DFT results

Within r²SCAN, RuCo₆Sc₁₂ (Im3̄) is found to have a hull distance of 128 meV/atom, a cohesive energy of 4.51 eV/atom, a density of states at the Fermi energy of 0.82 per eV per atom, a bare linear specific-heat coefficient γb of 36.7 mJ/(mol K²) and a crystal density of 4.72 g/cc.
In the lab, FeS (P4/nmm) shows a Sommerfeld coefficient of 5.1 mJ/(mol K²) (at a low temperature, from the heat capacity, on a single crystal). Within PBEsol+DMFT, FeS (P-6m2) (remark: not the ground state) is found to have an electronic specific heat coefficient Cel/T of 45.30 mJ/(mol K²).
GaRhLi₂ (F4̄3m) was studied in PBEsol+DMFT, where its electronic specific heat coefficient Cel/T equals 3.156 mJ/(mol K²).
Nb₁₀Si₆C (P3̄1m) was studied in r²SCAN, where its hull distance equals 0.0 meV/atom, its cohesive energy equals 6.63 eV/atom, its density of states at the Fermi energy equals 0.51 per eV per atom, its bare linear specific-heat coefficient γb equals 20.6 mJ/(mol K²) and its crystal density equals 7.08 g/cc.
RuMnBaAs₂ (I4̄m2) was studied in r²SCAN, where its hull distance equals 119 meV/atom, its cohesive energy equals 4.24 eV/atom, its density of states at the Fermi energy equals 0.49 per eV per atom, its bare linear specific-heat coefficient γb equals 5.85 mJ/(mol K²) and its crystal density equals 6.85 g/cc.
perovskite terbium orthochromite (TbCrO3) was studied in r2SCAN+U, where its vibrational entropy S_vib at T = 50 K equals 5.5 J/(mol K), its vibrational entropy S_vib at T = 100 K equals 21.0 J/(mol K), its vibrational entropy S_vib at T = 200 K equals 58.0 J/(mol K), its vibrational entropy S_vib at T = 298 K equals 91.5 J/(mol K), its vibrational entropy S_vib at T = 600 K equals 166.5 J/(mol K) and its vibrational entropy S_vib at T = 1000 K equals 227.0 J/(mol K).
In the lab, LiNbO3 (R3c) shows a heat capacity of 94.5 J/(mol K) (300 K). ilmenite LN (LiNbO3) was studied in r²SCAN, where its constant-volume heat capacity at 50 K equals 10.5 J/(mol K), its constant-volume heat capacity at 100 K equals 36.5 J/(mol K), its constant-volume heat capacity at 200 K equals 74.5 J/(mol K), its constant-volume heat capacity at 298 K equals 94.5 J/(mol K), its constant-volume heat capacity at 600 K equals 115.0 J/(mol K) and its constant-volume heat capacity at 1000 K equals 121.0 J/(mol K).
Within r²SCAN, In₂Ag₁₀Ca (Fmmm) is found to have a hull distance of 73 meV/atom, a cohesive energy of 2.80 eV/atom, a density of states at the Fermi energy of 0.29 per eV per atom, a bare linear specific-heat coefficient γb of 9.0 mJ/(mol K²) and a crystal density of 8.70 g/cc.